{"compound": "B1 Rh2 Sr1 Zn2", "space_group": "No. 123", "method": "r2SCAN", "interband part of Im ε(ω) at a photon energy of 3 eV": 11, "interband part of Im ε(ω) at a photon energy of 5 eV": 4.6}
{"compound": "Pd5 Pt1 V2", "space_group": "No. 139", "method": "SevenNet-l3i5 (machine-learned potential)", "remark": "not the ground state", "min. optical phonon freq. at Γ (imag. as negative) [1/cm]": 21.75}
{"compound": "RbNaO", "space_group": "P4/nmm", "method": "PBEsol", "calculated largest gap near EF [eV]": 2.229, "calculated ε(lowest unoccupied) − ε(highest occupied) [eV]": 2.229}
{"compound": "Cl9 Cs3 Na2 U1", "space_group": "No. 164", "method": "r2SCAN+U shifted to the HSE06 gap", "refractive index in the long-wavelength limit": 1.64, "ion-clamped dielectric constant": 2.69, "index of refraction n for 589 nm light": 1.67, "Δn (long-wavelength limit)": 0.010, "birefringence at a wavelength of 589 nm": 0.012, "Abbe's number": 38}
{"compound": "Ga2 S1 Se1", "space_group": "No. 8", "system": "-1% [100] uniaxial strain", "method": "GW (G0W0 from PBEsol)", "remark": "doubtful: the step to a band edge, which was taken from another method's bands, may not hold here", "calculated energy band gap [eV]": 2.05}
{"compound": "O2 Pd1 Rb2(010) surface", "space_group": "No. 71", "system": "6.1 Å thick", "method": "SevenNet-0 (machine-learned potential)", "specific surface energy [J m-2]": 0.32}
{"compound": "Cd3 Mg2 S4 Se1", "space_group": "No. 44", "method": "MS1", "average electron effective mass [mₑ]": 0.21}
{"compound": "kotoite (magnesium orthoborate)", "system": "interstitial magnesium", "method": "r2SCAN with HSE06 band edges", "remark": "further charges may be stable", "(2+/0) defect level above the top of the valence band [eV]": 5.19, "(2+/0) defect level below the bottom of the conduction band [eV]": 2.08}
{"compound": "Eu1 Mn1 O4 Sr1", "space_group": "No. 107", "system": "Eu-151 Mossbauer data", "method": "r2SCAN", "isomer shift at Eu nuclei (EuF₃ standard) [mm/s]": -6.6}
{"compound": "kesterite copper magnesium tin selenide(110) surface", "system": "Se-terminated, with CuMg beneath and, on the other side, Se-terminated, with CuSn beneath", "method": "r2SCAN", "mean specific surface energy [J m-2]": 0.50, "mean tensile surface stress averaged over in-plane directions [N/m]": 0.4}
{"compound": "Au1 Ba2 Br1 Se2", "space_group": "No. 166", "method": "r2SCAN", "remark": "doubtful", "orientationally averaged effective hole mass (harmonic average) [mₑ]": 1.984}
{"compound": "Au4 Ge3 Pd1 Sr2", "space_group": "No. 115", "method": "r2SCAN", "calculated energy band gap [eV]": 0.00}
{"compound": "Au2 Ba1 O16 S4", "space_group": "No. 12", "system": "temp. 300 K", "method": "r2SCAN", "median vg (heat carriers) [km s⁻¹]": 1.8}
{"compound": "2H-silver cobalt oxide", "space_group": "No. 194", "system": "silver monovacancy, at the defect's most favorable μ limit", "method": "r2SCAN with HSE06 band edges", "defect formation energy at mid-gap [eV]": 0.88}
{"compound": "Fe3 N1 Zn1", "space_group": "No. 221", "observed": "saturation moment per atom = 0.9576 μB (5 K, magnetometry)", "method": "revTPSS", "remark": "the magnetic order is undecided", "maximum on-site magnetic moment [μ_B]": 1.90, "spontaneous magnetization [T]": 1.33, "magnitude of the spin polarization at the Fermi level [%]": 50, "lowest energy among non-FM spin configurations, referenced to FM [meV per magnetic atom]": 4}
{"compound": "Ba2 Se6 Y3", "space_group": "No. 12", "method": "r2SCAN+rVV10", "rigidity modulus [GPa]": 28.9, "modulus of elasticity in tension [GPa]": 72.6, "negative ratio of transverse to axial strain": 0.25, "mass density [g/cm3]": 5.01, "K [GPa]": 49.4, "elastic anisotropy (universal index)": 1.0}
{"compound": "orthorhombic calcium tin oxide(100) surface", "system": "11.4 Å thick", "method": "PET-OMat-S (machine-learned potential)", "specific surface energy [J m-2]": 1.16}
{"compound": "K1 Nd1 O3 Pd1", "space_group": "No. 12", "system": "n-type conduction", "method": "r2SCAN + SOC", "remark": "The undoped crystal's own electrons and holes change the coefficient by 10 μV/K or more up to 10¹⁹ per cm³ at 900 K, and the second set's often at heavier doping and lower temperature too. Those values hang on the gap, and on giving electrons and holes the same relaxation time. r2SCAN usually makes a gap too narrow. In the DFT code and without spin-orbit coupling, HSE06 gives these bands a gap of 2.35 eV", "maximum PF/τ at 300 K [×10¹⁰ W/(m K² s)]": 28, "maximum PF/τ at 600 K [×10¹⁰ W/(m K² s)]": 51, "maximum PF/τ at 900 K [×10¹⁰ W/(m K² s)]": 72}
{"compound": "scandium vanadate", "space_group": "No. 63", "system": "zirconium on the scandium site, at the defect's most favorable μ limit", "method": "r2SCAN with HSE06 band edges", "remark": "further charges may be stable", "formation energy at the VBM for charge state +1 [eV]": -2.77, "formation energy at the VBM for charge state 0 [eV]": 0.97}
{"compound": "SrGeIrO6", "space_group": "P-31c", "system": "at 300 K", "method": "r2SCAN", "phonon thermal conductivity in the a direction inside one 100 nm grain [W/m·K]": 5.7, "b-axis lattice thermal conductivity of a single 100 nm grain [W/m·K]": 5.7, "c-axis κph within one 100 nm crystallite [W/m·K]": 2.5}
{"compound": "Mn2 Ni1 Pt9", "space_group": "No. 164", "system": "+2.4% (0001) biaxial strain", "method": "PBEsol+SOC", "magnetic moment [Bohr magnetons per atom]": 0.76}
{"compound": "palladium(II) selenide", "space_group": "No. 135", "system": "geometry optimized with r2SCAN", "method": "G0W0 from r2SCAN, plus r2SCAN's shift by spin-orbit coupling", "calculated smallest direct gap [eV]": 0.79}
{"compound": "Heusler YPd₂Sn(110) surface", "system": "YPd₂Sn-terminated, with YPd₂Sn beneath", "method": "r2SCAN", "direction-averaged surface stress (tensile positive) [N/m]": 2.8}
{"compound": "Ge1 Pt3", "space_group": "No. 140", "method": "r2SCAN", "Pt 5d partial density of states at the Fermi level per eV per Pt atom": 0.19, "Ge 4s partial density of states at the Fermi level per eV per Ge atom": 0.020, "Ge 4p partial density of states at the Fermi level per eV per Ge atom": 0.041}
{"compound": "As3 B4 Ga1 P2", "space_group": "No. 160", "method": "PET-OMat-S (machine-learned potential)", "E_form [eV per atom]": -0.05}
{"compound": "C1 Ti4", "space_group": "No. 166", "method": "r2SCAN", "wavelength of the reflectance dip [nm]": 460, "minimum reflectance of the dip [%]": 45}
{"compound": "Cr1 Cu1 F6 K1", "space_group": "No. 62", "method": "r2SCAN+U", "largest on-site spin moment (sphere-integrated) [μ_B]": 2.39, "min E(other magnetic orders) − min E(altermagnetic orders) [meV per magnetic atom]": -4.4}
{"compound": "Ba3 Cd1 O9 Sb2", "space_group": "No. 164", "method": "r2SCAN", "E_hull [meV atom⁻¹]": 7, "E_coh per atom [eV per atom]": 4.80, "mass density [g/cm3]": 6.98, "formation enthalpy with spin-orbit coupling [eV per atom]": -2.275}
{"compound": "Br8 Li2 Pu1 Sn1", "space_group": "No. 2", "method": "r2SCAN+rVV10", "modulus of the Pu atomic spin moment with SO coupling [μ_B]": 3.85}
{"compound": "α-germanium", "system": "substitutional boron impurity next to a fluorine interstitial", "method": "HSE06", "metastable (1-/2-) defect level above the top of the valence band [eV]": 0.45, "metastable (1-/2-) defect level below the bottom of the conduction band [eV]": 0.29}
{"compound": "Cu1 Ge1 Te1", "space_group": "No. 31", "method": "r2SCAN+SOC", "E_form [eV per atom]": 0.11}
{"compound": "Cd5 Hg1 Se4 Te2", "space_group": "No. 156", "method": "PBEsol", "elastic stiffness coefficient c44 [GPa]": 11.89, "isotropic Poisson ratio (VRH)": 0.368, "longitudinal acoustic velocity (polycrystalline average) [km s⁻¹]": 3.273, "transverse wave speed cT in a polycrystalline solid [km s⁻¹]": 1.496, "Debye temperature from elastic wave velocities [K]": 161.2}